First-principles data

Task: estimate the revPBE result for C11b Ti₂Pd (biaxially strained by +0.75% in the (001) plane).
Answer: density of states N(E) averaged over approximately EF ± 0.2 eV 0.672 states/eV per atom, avg. Fermi velocity vF 3.955 10⁵ m/s, strain energy per atom 0.866 meV per atom and direction-averaged in-plane stress σip (positive for tension) 1.221 GPa

Q: What does SevenNet-l3i5+D3(BJ) (machine-learned potential) give for a sheet of W3MoS6Se2 (Cm) (2 layers)?
A: The cleavage energy Ecl is 0.58 J/m^2.

Q: What does r²SCAN+rVV10 give for Sr₃CaSiI₄ (C2/m)?
A: The mass density is 3.92 g/cc, the decomposition energy ΔEd (compound minus competing phases) is 35 meV per atom and the cohesive energy Ec is 3.54 eV/atom.

Q: What does BLYP give for AlB2N2P (P3m1)?
A: The lowest ω_opt(Γ) (< 0 if imaginary) is 171.3 cm^-1.

As measured, GaN (P63mc) has an electron mass of 0.2 m_e (wurtzite, at band edge).
Q: What does r²SCAN give for wurtzite GaN (P63mc)?
A: The electron effective mass is 0.19 m_e.

Task: estimate the r²SCAN result for KFe₂S₃ (Cmcm).
Answer: max. atomic moment 3.07 μB and Js 0.00 T

Task: estimate the GGA-PBE result for NaUS₂ (R-3m).
Answer: mass density 5.91 g/cc, decomposition energy ΔEd (compound minus competing phases) 25 meV per atom, cohesive energy Ec 4.74 eV/atom and density of states at the Fermi energy 0.85 per eV per atom

Q: What does HSE give for Hg₃BO₃ (R-3)?
A: The calculated minimum vertical gap between the valence and conduction bands is 2.82 eV.

Task: estimate the r²SCAN result for SrRu₂P₂ (I4/mmm).
Answer: modulus of elasticity in shear 54 GPa and modulus of elasticity 136 GPa

Q: What does r²SCAN give for Rb2LiPS4 (C2/c) (temperature: 300)?
A: The maximum directional lattice thermal conductivity at room temperature from the Boltzmann transport equation with r2SCAN is 0.72 W m⁻¹ K⁻¹, the average lattice thermal conductivity κL at room temperature without isotope scattering (Boltzmann transport equation, r2SCAN) is 0.60 W m⁻¹ K⁻¹, the four-phonon contribution to the total scattering rate of heat-carrying phonons at room temperature (BTE, r2SCAN) is 20 % and the MFP below which phonons contribute 50% of κ_lat at room temperature (r²SCAN, BTE) is 3.6 nm.

Q: What does GGA-PBEsol give for NbC2 (P6/mmm)?
A: The density of states N(E) averaged over approximately EF ± 0.2 eV is 0.444 states/eV per atom, the avg. Fermi velocity vF is 8.397 10⁵ m/s, the ħω_p (directional average) is 10.23 eV, the ωp (basal plane) is 10.10 eV, the c-axis Drude plasma frequency is 10.48 eV and the orientationally averaged ρλ figure of merit is 4.245 10⁻¹⁶ Ω m².

Q: What does r²SCAN give for LuF₂ (Fm-3m)?
A: The magnetization M is 0.29 μB per atom.

Q: What does r²SCAN give for alpha-MoB₂?
A: The C13 is 227.8 GPa, the C33 is 408.0 GPa, the C44 is 157.0 GPa, the ħω_p (directional average) is 8.435 eV, the ωp (basal plane) is 8.085 eV and the c-axis Drude plasma frequency is 9.095 eV.

Experiment gives unstrained AlSb (F-43m) a band gap of 1.6 eV (300 K).
Q: What does GW (G0W0 from LDA) give for AlSb (F-43m) (+4.5% biaxial strain in the (001) plane)?
A: The calculated VBM–CBM gap is 0.91 eV.

Q: What does r²SCAN give for ordered Ta₀.₅Nb₀.₅C (P4/mmm) (1/1 SL)?
A: The density of states N(E) averaged over approximately EF ± 0.4 eV is 0.325 states/eV per atom, the ħω_p (directional average) is 7.886 eV, the ωp (basal plane) is 7.848 eV, the c-axis Drude plasma frequency is 7.962 eV, the orientationally averaged ρλ figure of merit is 7.244 10⁻¹⁶ Ω m² and the ab-plane ρ × λ is 7.283 10⁻¹⁶ Ω m².

Task: estimate the SCAN result for RuRh₃ (Pm-3m).
Answer: formation energy from the elements 0.05 eV/atom

When CrF3 (rhombohedral, R-3c) is measured, the density is 3.8 g/cm³.
Q: What does r²SCAN+U give for CrF₃ (P6/mmm)?
A: The mass density is 3.05 g/cc and the decomposition energy ΔEd (compound minus competing phases) is 24 meV per atom.

When Sc2S3 (Fddd) is measured, the formation enthalpy is -1171.5 kJ/mol (298 K).
Q: What does r²SCAN give for Sc₂S₃ (R3) (spin polarisation off)?
A: The formation energy from the elements is -2.14 eV/atom.

In the lab, GaP (zincblende, F-43m) at ambient pressure shows a band gap of 2.3 eV (300 K).
Q: What does RPBE+D3+SOC give for GaP (under 1.5 GPa pressure)?
A: The calculated VBM–CBM gap is 1.64 eV.

Task: estimate the WC result for InBN₂ (P-4m2) ((110) biaxial strain, ε∥ = +1%, ε⊥ = 0).
Answer: calculated min. direct gap 0.760 eV

Task: estimate the r²SCAN result for Hf₄Zr₄N (P3m1).
Answer: magnetization M 0.00 μB per atom

Task: estimate the r²SCAN result for YNbB₄ (Immm).
Answer: volume per atom 10.4 Å³/atom

When unstrained Mg (P63/mmc) is measured, the volume is 23.24 Å³/atom (diffraction).
Q: What does GGA-PBEsol give for α-Mg (biaxially strained by +1% in the (0001) plane)?
A: The volume per atom is 22.9 Å³/atom.

Q: What does DD-RSH-CAM with spin-orbit coupling give for InGa3AsP3 (Cm)?
A: The calculated VBM–CBM gap is 1.59 eV.

Task: estimate the DFT-LDA result for BaCuTe2 (P4/nmm).
Answer: formation energy from the elements -0.88 eV/atom

Experimentally, unstrained HgF2 (Fm-3m) has a volume of 14.17 Å³/atom (diffraction).
Task: estimate the r²SCAN result for fluorite-type HgF₂ (-2.4% uniaxial strain parallel to [111]).
Answer: volume per atom 14.3 Å³/atom

Q: What does GGA-PBEsol give for InAl₂PAs₂ (I-4m2) (biaxially strained by +0.75% in the (001) plane)?
A: The unit-cell edge length a is 4.092 Å, the c-axis lattice parameter is 17.05 Å, the mass density is 4.066 g/cc, the ⟨dNN⟩ is 2.462 Å, the shortest Al–neighbor distance in the first coordination shell is 2.417 Å and the distance from aluminum to the furthest atom in its first coordination sphere is 2.460 Å.

Q: What does a learned potential, which relaxed it where DFT didn't give for CsPt₃Pb₄ (R-3m)?
A: The MLIP-relaxed volume is 30.63 Å³/atom, the formation energy (MLIP relaxation, no DFT) is -0.165 eV/atom and the ML-predicted energy above hull at the ML-relaxed geometry is 63 meV per atom.

Experimentally, SiC (cubic, F-43m) has a smallest direct gap of 6.0 eV (300 K).
Task: estimate the HSEsol result for 2H-SiC (P6₃mc).
Answer: calculated min. direct gap 4.963 eV

Experimentally, unstrained MgO (cubic, Fm-3m) has a Young's modulus of 320 GPa and a Poisson's ratio of 0.175 (polycrystal, 293 K). Experimentally, unstrained MgO (periclase, Fm-3m) has a shear modulus of 130 GPa (298 K).
Q: What does GGA-PBEsol give for MgO (sheared by +3% between the [110] and [001] axes)?
A: The G_VRH is 124.6 GPa, the VRH Young's modulus is 295.9 GPa, the strain energy per atom is 3.788 meV per atom, the shearing stress is 4.326 GPa and the polycrystalline Poisson's ratio ν (Hill average) is 0.187.

Q: What does r²SCAN+rVV10 give for Cs₂TlYCl₆ (Fm-3m)?
A: The mass density is 3.61 g/cc, the decomposition energy ΔEd (compound minus competing phases) is 36 meV per atom and the cohesive energy Ec is 3.91 eV/atom.

Q: What does r²SCAN give for CsCu₂Br₃ (Cmcm)?
A: The mass density is 4.71 g/cc, the decomposition energy ΔEd (compound minus competing phases) is -17 meV per atom and the cohesive energy Ec is 3.02 eV/atom.